{"formula": "CaSi2O5", "sg": "P-1", "measured": "formation enthalpy = -2483 kJ/mol (by high-temperature oxide melt calorimetry)", "xc": "r²SCAN", "energy of formation [eV/atom]": -3.12}
{"formula": "Na2SbO3F", "sg": "I4mm", "xc": "SevenNet-0 (machine-learned potential)", "energy of formation [eV/atom]": -1.82}
{"formula": "MgWSiO6", "sg": "P312", "xc": "r²SCAN", "energy of formation [eV/atom]": -2.58}
{"formula": "Ba2HfTe4", "sg": "P21/m", "xc": "r2SCAN+rVV10", "energy of formation [eV/atom]": -1.55}
{"formula": "Y2Ag2TeSSe2", "sg": "Cm", "xc": "r2SCAN+SOC", "energy of formation [eV/atom]": -1.38}
{"formula": "MnS6F2", "sg": "C2/m", "case": "nanosheet, number of layers: 1", "xc": "rVV10", "remark": "not the ground state", "energy of formation [eV/atom]": -0.63}
{"formula": "K2AgRhCl6", "sg": "P-3m1", "xc": "r2SCAN+rVV10", "energy of formation [eV/atom]": -1.42}
{"formula": "TaReB4", "sg": "Pmma", "xc": "r²SCAN", "energy of formation [eV/atom]": -0.44}
{"formula": "CuAu6Zn2", "sg": "C2/m", "xc": "r²SCAN", "energy of formation [eV/atom]": -0.13}
{"formula": "CuHPO3·2H2O", "sg": "P212121", "xc": "r²SCAN", "energy of formation [eV/atom]": -1.23}
{"formula": "Ti5W", "sg": "Cmmm", "xc": "r²SCAN", "energy of formation [eV/atom]": 0.07}
{"formula": "MoWPt4", "sg": "Pmmn", "case": "2/2 superlattice", "xc": "GGA-PBEsol", "energy of formation [eV/atom]": -0.38}